Calculated properties

PtTe (space group R-3m)
functional: Eliashberg theory (on r2SCAN's linear response, with PBEsol's spin-orbit correction)
r2SCAN electronic specific heat coefficient γ, including any spin-orbit correction: 3.05 mJ/(mol K²)
anisotropic Eliashberg T_c (r2SCAN, with any spin-orbit correction): 0.3 K
EPC constant λ (r2SCAN, SOC-corrected where applicable): 0.43
superconducting critical temperature T_c (isotropic Migdal–Eliashberg, r2SCAN, with any spin–orbit coupling correction): 0.3 K
clean-limit London penetration depth (r2SCAN, with any spin-orbit correction): 43 nm
coherence length ξ of the defect-free superconductor from r2SCAN, with any correction for spin-orbit interaction: 2860 nm
observed: Sommerfeld coefficient = 3 mJ/(mol K²) (from 0.63 to 2.3 K, from the heat capacity, on a single crystal)